Simulation summary

tetragonal Ti3Ru2Cu [P4/mmm] | PET-MAD-S 1.6 (machine-learned potential) (remark: without LO-TO splitting) | ω_max(Γ): 280 1/cm
cubic EuFe4Sb12 [Im-3] | r²SCAN (remark: without LO-TO splitting) | ω_max(Γ): 262 1/cm
2H-SnS2 [P-3m1] | BLYP (remark: it relaxed far from the starting structure; without LO-TO splitting) | ω_max(Γ): 317 1/cm [observed: highest zone-centre phonon 339 cm⁻¹ (single crystal, room-temperature far-infrared reflectivity)]
trigonal CuScS2 [P3m1] | r2SCANh (remark: without LO-TO splitting) | ω_max(Γ): 374 1/cm
tetragonal AgHg2GaTe4 [I-42m] | MACE-MPA-0 (machine-learned potential) (remark: without LO-TO splitting) | ω_max(Γ): 165 1/cm
orthorhombic TlInZnSiTe4 [I222], +1.5% [100] uniaxial strain | LDA (remark: without LO-TO splitting) | ω_max(Γ): 331 1/cm
tetragonal Mg2Ni4C [I41/amd] | MACE-MPA-0 (machine-learned potential) (remark: without LO-TO splitting) | ω_max(Γ): 532 1/cm
Ga2Al2N3P [P3m1], on the lattice of In2Al2N3P | HSE (remark: without LO-TO splitting) | ω_max(Γ): 636 1/cm
orthorhombic FeCo5Al6 [Cmmm] | EAM (force field) (remark: without LO-TO splitting) | ω_max(Γ): 336 1/cm
cubic PtCu2Al [F-43m] | GGA-PBEsol (remark: without LO-TO splitting) | ω_max(Γ): 289 1/cm
BaZnSi [P63/mmc] | r²SCAN (remark: without LO-TO splitting) | ω_max(Γ): 258 1/cm
Hf3Ti3CoSeS [P-6] | HSE (remark: without LO-TO splitting) | ω_max(Γ): 306 1/cm
triclinic TbWO4Br [P-1] | r²SCAN (remark: without LO-TO splitting) | ω_max(Γ): 994 1/cm
zinc-blende CdSe | r²SCAN (remark: without LO-TO splitting) | ω_max(Γ): 163 1/cm [observed: zone-centre TO phonon 169 cm⁻¹ (zincblende, 300 K)]
monoclinic ZnMoO4 [P21/c], -0.5% (001) biaxial strain | GGA-PBEsol (remark: without LO-TO splitting) | ω_max(Γ): 999 1/cm [observed: unstrained ZnMoO4 (P2/c): highest zone-centre phonon 878 cm⁻¹ (powder, FT-Raman)]
Rh7Al [Fm-3m] | GGA-PBEsol (remark: without LO-TO splitting) | ω_max(Γ): 286 1/cm
monoclinic CuF3 [C2/m], -0.8% (001) biaxial strain | HSE06+D3(BJ) (remark: without LO-TO splitting) | ω_max(Γ): 533 1/cm
rhombohedral LaSr4 [R-3m] | PET-OMAD-S (machine-learned potential) (remark: without LO-TO splitting) | ω_max(Γ): 114 1/cm
rhombohedral Zn3CdSSe3 [R3m] | SevenNet-l3i5 (machine-learned potential) (remark: without LO-TO splitting) | ω_max(Γ): 211 1/cm
tetragonal CrCoFe6 [I4/mmm] | LDA (remark: doubtful; without LO-TO splitting) | ω_max(Γ): 323 1/cm
monoclinic NH4NiGa2(PO4)3·2H2O [C2/c] | r2SCAN+U (remark: has imaginary modes; without LO-TO splitting) | ω_max(Γ): 3576 1/cm
BaAu3Si [Pm-3m] | GGA-PBEsol (remark: without LO-TO splitting) | ω_max(Γ): 273 1/cm
hexagonal CuSnBi [P63mc], under 4 GPa pressure | PET-MAD-S 1.6 (machine-learned potential) (remark: without LO-TO splitting) | ω_max(Γ): 182 1/cm
tetragonal Pt3Pd [I4/mmm] | EAM (force field) (remark: without LO-TO splitting) | ω_max(Γ): 184 1/cm